{"formula": "ThTeSO7 (P21/c, Z = 4, 293 K, diffraction)", "source": "experimental", "cell volume [Å³]": 579}